Y₄SnPTe₂ (No. 10) / r2SCAN+rVV10 / calculated band gap with spin-orbit coupling 0.00 eV
Ca₂Co₂Ga₃ (No. 12) / r²SCAN / field gradient Vzz (Ca) -3.61 ×10²¹ V/m² / field gradient's asymmetry (Ca) 0.55 / quadrupole coupling size (Ca) 3.56 MHz / highest NQR line (Ca) 0.739 MHz / field gradient Vzz (Co) 5.00 ×10²¹ V/m² / field gradient's asymmetry (Co) 0.90
BaRhAgSb2 (P4/nmm) / r2SCAN+rVV10 / width of hyperbolic range 0.00 eV / mean interband ε2 from 800 to 2500 nm 21
Cs₂HfF₆ (No. 164), conduction-band electrons / r2SCAN+SOC / Seebeck coefficient at 600 K (doping 1e+18 per cm³) -668 μV/K / Seebeck coefficient at 600 K (doping 1e+19 per cm³) -470 μV/K / Seebeck coefficient at 600 K (doping 1e+20 per cm³) -282 μV/K / Seebeck coefficient at 600 K (doping 1e+21 per cm³) -136 μV/K
BaAg₂Hg₂O₄ (No. 125) / r²SCAN / volume 18.3 Å³/atom; vs measured: volume = 18.11 Å³/atom (diffraction)
Ba₆Pd₂O (No. 15) / r²SCAN / log moment slope with log volume -0.67 / hydrostatic bulk modulus 15.3 GPa
FrVBr₃ (No. 194) / r2SCAN+U+rVV10 / electron mass (in the ab plane) 4.6 m_e / electron mass (along c) 3.7 m_e
TlBi2SbTe2I6 (C2), (001) surface / r2SCAN+rVV10 / surface energy 0.17 J/m2
Mn2WF7 (C2), (11-1) surface / r2SCAN+U / surface energy 0.58 J/m2
BaGa₄ (No. 139) / r²SCAN / electrons per atom (filled shells, Ba 5p) 5.9 / band centre from the Fermi level (filled shells, Ba 5p) -13.71 eV / electrons per atom (filled shells, Ga 4s) 1.1 / band centre from the Fermi level (filled shells, Ga 4s) -6.37 eV / electrons per atom (filled shells, Ga 4p) 2.3 / band centre from the Fermi level (filled shells, Ga 4p) -3.25 eV
Ni₂AlSi (No. 194) / r²SCAN / absorption of a small sphere in water (400 to 700 nm) 17 μm²/μm³ / absorption of a small sphere in water (700 to 1350 nm) 7.8 μm²/μm³
In₆AlSb₇ (No. 160) / r²SCAN / lowest optical phonon at the zone centre (negative if imaginary) 21.39 cm⁻¹ / mean lattice thermal conductivity at 300 K 11.37 W/(m K) / lattice thermal conductivity across the c axis at 300 K 12.44 W/(m K) / lattice thermal conductivity along the c axis at 300 K 9.231 W/(m K) / mean lattice thermal conductivity at 300 K with a single isotope of each element 11.44 W/(m K)
Im3̄m Nb(110)/Fddd Ag₂SeO₄(011) junction / r2SCAN+rVV10 / shortest distance across 1.97 Å / interface dipole -0.800 eV
Sr2NiTeO6 (I4/m) / r2SCAN+U / electrons per atom (filled shells, O 2p) 5.2 / band centre from the valence band top (filled shells, O 2p) -2.08 eV
Ti₅FeCo₆ (No. 71) / r2SCAN+SOC / magnetic anisotropy energy 0.0001 meV per magnetic atom / spin magnetisation 0.68 T
HfTi2Pt4Sb4 (Aem2) / PBEsol (remark: doubtful: it relaxed to a cell whose proportions differ from the given one's by over 8%) / mean electron effective mass 0.93 m_e